First-principles data

## La3Zn4Sn4 (Immm, No. 71)
DFT (r2SCAN) results
formation enthalpy: -0.60 eV per atom

## Ti4VGe3 (I4/mcm)
DFT (PBEsol) results
formation enthalpy: -0.72 eV per atom

## copper aluminum diselenide (P4_2/m, No. 84)
DFT (PBEsol) results
formation enthalpy: -0.48 eV per atom

## SrScRh2 (P4/mmm)
DFT (r2SCAN) results
formation enthalpy: -0.56 eV per atom

## barium zinc orthosilicate (P6_3, No. 173)
r2SCAN+rVV10 results
formation enthalpy: -2.83 eV per atom

## La4AuAl3 (P4/mmm)
DFT (r2SCAN) results
formation enthalpy: -0.48 eV per atom

## Ba3CaSi8 (R32, No. 155)
DFT (PBEsol) results
formation enthalpy: -0.42 eV per atom

## Hf4CoNi3Si4 (Pmm2, No. 25)
r2SCAN+rVV10 results
formation enthalpy: -0.41 eV per atom

## AgLiIn2Te4 (P1)
DFT (LDA) results
remark: doubtful: it includes the strain energy of another functional's geometry
formation enthalpy: -0.33 eV per atom

## Ba2N2At (C2/c, No. 15)
PET-MAD-S 1.6 (machine-learned potential) results
formation enthalpy: -1.18 eV per atom

## BaVTeO6 (P-31c, No. 163)
DFT (r2SCAN) results
formation enthalpy: -2.23 eV per atom

## A15 Nb3Au
DFT (PBEsol) results
formation enthalpy: -0.14 eV per atom

## Y3FeAg (P2_1/m, No. 11)
DFT (r2SCAN) results
formation enthalpy: -0.08 eV per atom

## CsCl-type YAg
rVV10 results
formation enthalpy: -0.35 eV per atom
experimental value: formation enthalpy = -53.6 kJ/mol

## kesterite copper cadmium germanium selenide
DFT (LDA) results
formation enthalpy: -0.30 eV per atom

## LaPt2Zn2 (P4/mmm, No. 123)
MACE-MPA-0 (machine-learned potential) results
formation enthalpy: -0.83 eV per atom

## LiGeSbSe3 (P1)
r2SCAN+rVV10 results
formation enthalpy: -0.54 eV per atom

## VC7S2 (P3)
DFT (r2SCAN) results
formation enthalpy: -0.31 eV per atom

## Li3VTe4 (P-43m)
PET-MAD-S 1.6 (machine-learned potential) results
formation enthalpy: -0.76 eV per atom

## RbK2SeF (P4/mmm, No. 123)
r2SCAN+rVV10 results
formation enthalpy: -1.95 eV per atom

## Li2AgZrF8 (I-4, No. 82)
DFT (r2SCAN) results
formation enthalpy: -3.06 eV per atom

## BaPd(PO4)2 (C2/m)
DFT (r2SCAN) results
formation enthalpy: -2.17 eV per atom

## Ir2CoGa (P4/mmm, No. 123)
DFT (r2SCAN) results
formation enthalpy: -0.15 eV per atom

## NiIr4Ga5 (P4/mmm, No. 123)
DFT (r2SCAN) results
formation enthalpy: -0.41 eV per atom

## HfSnPt2Se8 (P2/m)
rMS-RPBEl results
remark: doubtful: it includes the strain energy of another functional's geometry
formation enthalpy: -0.51 eV per atom

## Hf3TaNi12 (P4/mmm, No. 123)
DFT (r2SCAN) results
formation enthalpy: -0.39 eV per atom

## CsSrScF6 (Imma)
DFT (r2SCAN) results
formation enthalpy: -3.97 eV per atom

## Ce4UN5 (I4/mmm, No. 139)
DFT (r2SCAN) results
formation enthalpy: -1.65 eV per atom

## MgCoAs (Pnma)
DFT (r2SCAN) results
formation enthalpy: -0.36 eV per atom

## MgGa2SnN4 (Pc)
DFT (r2SCAN) results
formation enthalpy: -0.56 eV per atom

## Ba4SiGe (R-3m, No. 166)
vdW-DF3-opt1 results
remark: doubtful: it includes the strain energy of another functional's geometry
formation enthalpy: -0.41 eV per atom

## hexagonal vanadium diboride
DFT (r2SCAN) results
formation enthalpy: -0.78 eV per atom
experimental value: formation enthalpy = -212.1 kJ/mol (298 K, solute-solvent drop calorimetry)